Calculated properties

Compound, Symmetry, Functional, B0 [GPa], experiment
Zr2Al3C4, P63/mmc, DFT (r2SCAN), 201, Zr2Al3C4 (P63mc): bulk modulus = 195 GPa (ceramic)
WTeSe, C2/m, r2SCAN+D4, 42, -
PrNi3In6, Pmmn, DFT (r2SCAN), 87, -
In4Ge, C2/m, DFT (r2SCAN), 44, -
MgZnSi2As4, I-4, DFT (r2SCAN), 71, -
In2SbTe, P4/mmm, MACE-MPA-0 (machine-learned potential), 47, -
Cs2PtI6, Fm-3m, r2SCAN+rVV10, 15, -
PbGa2Al2O7, C2/c, DFT (r2SCAN), 112, -
Zr5CS5, C2/m, DFT (r2SCAN), 106, -
CoRhIn2O8, P-1, MACE-MPA-0 (machine-learned potential), 117, -
BiPtTe, P3m1, r2SCAN+rVV10, 58, -
AgPN2, I-42d, DFT (r2SCAN), 198, -
SrSnS3, R-3, r2SCAN+rVV10, 59, -
TiNb10, C2/m, DFT (r2SCAN), 168, -
BiZn2O2(PO4), Pnma, DFT (r2SCAN), 112, -
CsClO4, I41/amd, DFT (r2SCAN), 19, CsClO4 (Pnma): bulk modulus = 15 GPa
alpha-FeF3, -, DFT (r2SCAN), 24, "bulk modulus = 12 GPa (powder, high-pressure energy-dispersive X-ray diffraction)"
Zr6FeZn2, P-62m, DFT (r2SCAN), 98, -
Cs4Br2IClF4, Amm2, DFT (PBEsol), 18, -
NaNO2, Imm2, "SCAN, Reuss's bound, as under hydrostatic pressure", 29, "bulk modulus = 21.9 GPa (single crystal, X-ray diffraction in a diamond anvil cell)"
MnRuO4, I41md, DFT (r2SCAN), 252, -
Zr2MoN2, P4/nmm, DFT (PBEsol), 267, -
SrLa4Pd4, I4/m, DFT (r2SCAN), 42, -
SrAgZn2Sn, Imm2, DFT (r2SCAN), 57, -
ScIn2Al, P4/mmm, vdW-DF2, 46, -
TlF, P4/nmm, r2SCAN+rVV10, 25, TlF (Pbcm): bulk modulus = 19.1 GPa
Ga4Al2Sb3P3, P3m1, DFT (PBEsol), 63, -
Sr2PdAg, P4/mmm, DFT (PBEsol), 39, -
Pd3Zn5, Cmmm, DFT (r2SCAN), 141, -
Al26Ti6O43, R-3, DFT (r2SCAN), 241, -
Ca3BiClBr2, P4/mmm, SevenNet-0+D3(BJ) (machine-learned potential), 35, -
SrAg3Ni4O12, Im-3, r2SCAN+U, 173, -